First-principles data

- BaCa2O8P2 [#148]: r2SCAN meta-GGA second-order elastic constant C15 -3.0 GPa
- V3Si0.75Ir0.25 [Pm-3n], random alloy: r2SCAN meta-GGA volume per atom 12.9 Å³/atom
- Pt3Zr5 [#193]: r2SCAN meta-GGA percentage lattice strain Δa/a at 1% volume dilatation 0.32, percent change in lattice parameter c per 1% change in volume 0.36
- GaInPt2 [#59]: r2SCAN meta-GGA crystal density 12.99 g cm⁻³, formation energy ΔE_cp relative to the most competing phases -16 meV per atom, atomization energy per atom 4.83 eV atom⁻¹, D(E_F) 0.27 per eV per atom
- F6HgKLiRb [#216]: DFT-LDA ΔH_f -2.54 eV atom⁻¹
- Al22Mg7O40 [#8]: derived from r2SCAN and from diffusion Monte Carlo on cohesion (with LDA's fixed nodes) DMC cohesive energy density 0.656 eV/Å³
- TaCl3Br [C2/m]: GW (G0W0@HSE06) computed E_g^dir 3.035 eV
- SSi [#36], at 300 K: r2SCAN+rVV10 median velocity of phonons carrying heat along the best-conducting direction 3.8 km s⁻¹, median phonon scattering time for heat-carrying modes in the direction of best heat conduction 6.0 ps
- BaDyFe2O5 [#51]: r2SCAN+U ΔH_f -2.62 eV atom⁻¹
- amorphous Co55Fe35B10: r2SCAN meta-GGA (remark: a learned potential made the glass) c_v (harmonic, 100 K) 0.233 J/g·K, c_v (harmonic, 150 K) 0.322 J/g·K, c_v (harmonic, 200 K) 0.371 J/g·K, c_v (harmonic, 250 K) 0.400 J/g·K, c_v (harmonic, 300 K) 0.419 J/g·K, c_v (harmonic, 400 K) 0.440 J/g·K
- La0.762Nd0.238AlO3 [Pm-3m], random alloy: HSE06 hybrid DFT (remark: 4f levels left out) computed smallest direct gap 5.06 eV, computed band-gap bowing -0.71 eV
- Sc3InN4 [Cmmm], +4.5% biaxial strain in the (001) plane, other dimensions held: r2SCAN meta-GGA computed E_g^dir 1.026 eV
- B6BrCs3H12Se4 [#186], N replacing Se (N_Se), site 6c at 0.23 0.77 0.6, in equilibrium with the phases into which the crystal would decompose: r2SCAN with HSE06 band edges formation energy for E_F in the middle of the band gap 1.77 eV
- Ti3P-type GeTa3, at 300 K: r2SCAN meta-GGA (remark: metallic, and in good metals electrons carry most of the heat; the lattice part leaves out scattering by electrons, so may be too high) phonon thermal conductivity in the a direction inside one 100 nm grain 3.6 W/(m K), κ_L along b in a single 100 nm grain 3.6 W/(m K), intragrain lattice thermal conductivity along c for a grain size of 100 nm 4.9 W/(m K)
- MgPd2Zr [#194]: r2SCAN+rVV10 N(E) within ~0.2 eV of E_F 0.599 states/eV per atom
- C3Si8Sn3 [#8]: HSE06 hybrid DFT N(E) within ~0.4 eV of E_F 0.135 states/eV per atom
- Zn2InTaN4 [Pmn21]: GW (G0W0@r2SCAN) computed band gap 2.95 eV
- 1L-PdSe2/Ti(0001) interface: r2SCAN+rVV10 (remark: the sheet didn't stay whole) work per unit area to rigidly separate the interface 5.184 J m⁻², height of the monolayer above the substrate surface 2.024 Å, WF of the contact 4.640 eV, vacuum-level shift ΔE_vac upon sheet adsorption 0.542 eV
- Cu2GeHgSe3Te [#8], holes: r2SCAN+SOC (remark: The undoped crystal's own electrons and holes change the coefficient by 10 μV/K or more up to 10¹⁹ per cm³ at 300 K, up to 10²⁰ at 600 K and up to 10²⁰ at 900 K, and the second set's often at heavier doping and lower temperature too. Those values, of which some even have their sign reversed, hang on the overlap, and on giving electrons and holes the same relaxation time. r2SCAN can close a real gap. HSE06 gives these bands a gap of 0.38 eV) S (900 K, doping 1e+18 cm⁻³) -53 μV K⁻¹, S (900 K, doping 1e+19 cm⁻³) -40 μV K⁻¹, S (900 K, doping 1e+20 cm⁻³) 89 μV K⁻¹, S (900 K, doping 1e+21 cm⁻³) 137 μV K⁻¹
- CaF5V [#14]: r2SCAN+U electron DOS effective mass 36 m_0, conduction-band effective DOS at room temperature 5.4e+21 cm^-3, splitting between the lowest CB and the next like-spin CB 0.01 eV, m_dh* 44 m_0, 300 K effective density of valence-band states N_V 7.4e+21 cm^-3, ΔE to next VB (same spin) 0.01 eV
- O20Ta3V5 [#1]: r2SCAN+U crystal density 4.13 g cm⁻³, formation energy ΔE_cp relative to the most competing phases 19 meV per atom
- VCoNiAl [F-43m]: r2SCAN meta-GGA absorption cross section per unit volume of a small sphere in water from 400 to 700 nm 8.4 μm²/μm³, absorption cross section per unit volume of a small sphere in water from 700 to 1350 nm 3.0 μm²/μm³
- Ba2MgSi2O7 [C2/c], Ba on Mg's site: DD-RSH-CAM (+1/0) defect level above the top of the valence band 1.84 eV, (+1/0) defect level below the bottom of the conduction band 6.62 eV, (0/-1) defect level above the top of the valence band 8.08 eV, (0/-1) defect level below the bottom of the conduction band 0.38 eV
- CoF6MnNi [#102]: r2SCAN+U incompressibility 112 GPa
- Th2S3 [Pnma]: HSE06+D3 unit-cell parameter a 10.719 Å, cell length b 3.877 Å, length of lattice vector c 10.670 Å [measured: a = 10.99, b = 3.96, c = 10.85 Å (diffraction, on the paper's own axes)]
- CoO8Re2 [#164]: r2SCAN+U+rVV10 Co local moment 2.62 μ_B
- C-type O3Y2, vacancy-vacancy pair (V_O–V_O): HSE06 hybrid DFT (+4/+3) defect level above the top of the valence band 2.49 eV, (+4/+3) defect level below the bottom of the conduction band 3.17 eV, (+3/+2) defect level above the top of the valence band 2.72 eV, (+3/+2) defect level below the bottom of the conduction band 2.94 eV, (+2/+1) defect level above the top of the valence band 3.66 eV, (+2/+1) defect level below the bottom of the conduction band 2.00 eV
- CaBi2ZrO6 [R3], neutral Zr-on-Bi antisite (site 2 of 2), 30-atom cell: r2SCAN meta-GGA (remark: doubtful: differences from other cells or methods may come from unequal k-meshes, smearings or other settings) largest atomic spin magnetic moment 0.201 μ_B
- Rb2SeTe3Y2 [#156]: r2SCAN+rVV10 valence-band separation E_v1 − E_v2 0.00 eV
- Ru2Si–4H-SiC(0001) interface: r2SCAN meta-GGA interfacial energy γ 1.53 J m⁻²
- Cl6Rb2SnTl2 [#12]: r2SCAN+rVV10 shortest Sn–Cl distance 2.85 Å, shortest Tl–Cl distance 3.13 Å, shortest Rb–Cl distance 3.22 Å
- F6Li2Ru [#136]: r2SCAN meta-GGA average on-site IFC (Li) 49 N/m, average on-site IFC (Ru) 721 N/m, average on-site IFC (F) 147 N/m